CsTc2As2 (I4/mmm, #139); r2SCAN meta-GGA; theoretical VBM–CBM gap 0.00 eV
LaMgBN (P4/nmm); PET-OMat-S (machine-learned potential); G_Hill 45.53 GPa; isotropic Young's modulus in the Voigt–Reuss–Hill (VRH) scheme 116.8 GPa; elastic modulus C11 139.9 GPa; elastic modulus C12 90.64 GPa; elastic modulus C13 39.47 GPa; elastic modulus C33 185.9 GPa
In6TeSe2S3 (Cm, #8), nanosheet, number of layers: 2; PBE+D4 (remark: doubtful: it includes the strain energy of another functional's geometry); cleaving energy 0.30 J/m^2
CsLiIr4Si4 (P4/mmm, #123); GGA-PBE; E_form -0.58 eV per atom
Cs2ThCl6 (P-3m1, #164), start: r²SCAN; GW (G0W0 from r²SCAN); theoretical VBM–CBM gap 7.91 eV
zinc-blende GaP (F-43m, #216); WC; theoretical VBM–CBM gap 1.45 eV [expt.: band gap 2.27 eV]
Y3Te4 (Pm-3m, #221); PBEsol with the coupling to phonons; electronic heat capacity coefficient γ_el 5.00 mJ/(mol K²)
Sr2Ag2Te (R-3m, #166); r²SCAN+rVV10, from the Fermi surface; average plasma frequency 3.34 eV
Lu2Hf3O9 (Cm, #8); HSE06 hybrid DFT; theoretical minimum direct band gap 5.71 eV
HfSiC2 (P-4m2, #115); GGA-PBE; lowest Γ-point phonon frequency excluding acoustic modes (imaginary reported as negative) 220.3 1/cm
Rb4NiO3 (Cc, #9); r2SCAN meta-GGA; E_form -1.16 eV per atom
lithium–oxygen pair in a film of Al4Ga13In19N36 that is 4 nm thick; VASP (PBE); transition level referenced to the VBM 0.2763 eV; log10 of the SRH recombination lifetime -4.89 s; internal quantum efficiency at 1000 A/cm² 38.6 %
body-centered cubic Mo; GGA-PBEsol; density of states within about 0.4 eV of the Fermi energy 0.640 states/eV per atom; Drude ħω_p (rms average over x, y and z) 8.835 eV; (ρλ)_avg over directions 5.865 10⁻¹⁶ Ω m² [expt.: plasma energy 7.46 eV (by Drude fit to optical constants); Mo (Im-3m): product of resistivity and mean free path 7.7 10⁻¹⁶ Ω m² (film, 295 K, by Fuchs' model, Fuchs-Sondheimer fit of resistivity against thickness)]
RbCuO (I4/mmm, #139); r2SCAN meta-GGA; volume per atom 21.8 Å^3/atom [expt.: volume 22.04 Å³/atom (diffraction)]
ScInAlN3 (P3m1); PW91; hole effective mass (harmonic mean over directions) 0.717 m₀
W5Sb2S11Br2 (P1); GGA-PBE; E_form -0.70 eV per atom
Li2SrAg2 (I4/mmm); r2SCAN meta-GGA; magnetization M 0.00 Bohr magnetons per atom
GeIBr (Pnma, #62); r²SCAN, of the electrons alone; index of refraction 2.440; n_max − n_min 0.390
bcc Fe (Im-3m); r2SCAN meta-GGA; E_form 0.00 eV per atom
Mg7SiN6 (Ibam, #72), biaxially strained by +0.8% in the (001) plane; GGA-PBE; volume per atom 11.7 Å^3/atom
K2TlAsS3 (P213); r²SCAN+rVV10; volume per atom 28.5 Å^3/atom
zinc-blende AlAs (F-43m, #216), -3.6% axial strain in the [110] direction; GW (G0W0 from PBEsol); theoretical VBM–CBM gap 1.64 eV [expt.: unstrained AlAs (F-43m): band gap 2.2 eV (298 K)]
B2 PdLi, (001) biaxial strain, ε_∥ = +2%, ε_⊥ = 0; r2SCAN meta-GGA; density of states within about 0.2 eV of the Fermi energy 0.289 states/eV per atom; Fermi velocity averaged over the Fermi surface 8.438 10⁵ m/s; energy difference ΔE with respect to the unstrained lattice 5.022 meV/atom; half-trace of the in-plane stress tensor (compression negative) 3.216 GPa
LiScCu2Sb2 (P-4m2, #115); HSE06 hybrid DFT; magnetization M 0.00 Bohr magnetons per atom
Al3AsSb2 (P3m1, #156), +3% axial strain in the [0001] direction; GGA-PBEsol; a-axis lattice constant 4.222 angstrom; unit-cell parameter c 10.73 angstrom; volumetric mass density 4.005 g/cm3; mean NN distance 2.581 angstrom; shortest Al–X distance (X in the first shell) 2.505 angstrom; longest Al–neighbour distance in the first coordination sphere 2.712 angstrom
LiTlTe (Pnma); HSE06 hybrid DFT; theoretical minimum direct band gap 1.87 eV; theoretical band gap in the presence of spin-orbit coupling 1.16 eV
GaAs doped to 10^17.4 cm⁻³ with zinc, grown at 700 °C in 10^−1 bar of hydrogen with the anion chemical potential a fraction 0.38 of the way from the anion-poor to the anion-rich limit, and subsequently annealed at 400 °C; HSE (33% exact exchange) defect energies with PBEsol corrections in mass action (remark: an upper limit); log10 of the number of compensating elementary charges per cm³ 12
SrOsB4 (Cmmm, #65); a learned potential, quasi-harmonic to first order, on a structure that the potential relaxed and DFT didn't; α_c (300 K, MLIP) 6.2 ppm/K
Zn3TeO6 (R3, #146); r²SCAN+rVV10, averaged at 300 K; average hole effective mass 3.42 m₀
NaMnIO6 (P312); r²SCAN+U; electron DOS mass 0.73 m₀; minimum interband spacing to the next-higher band over near-edge electron states 1.17 eV; effective electron mass m_n* in the direction of lowest mass 0.72 m₀; maximum directional electron effective mass 3.65 m₀; energy separation to the next conduction band at the CBM 1.28 eV; m*_DOS,h 5.68 m₀
rock-salt MgO, biaxially strained by -3.6% in the (111) plane; GGA-PBE; volume per atom 9.2 Å^3/atom [expt.: unstrained MgO (Fm-3m): volume 9.33 Å³/atom (298 K, diffraction)]
TaNbS4 (P-3m1, #164); r²SCAN+rVV10, from the optical spectrum; plasma frequency of the conduction electrons 4.57 eV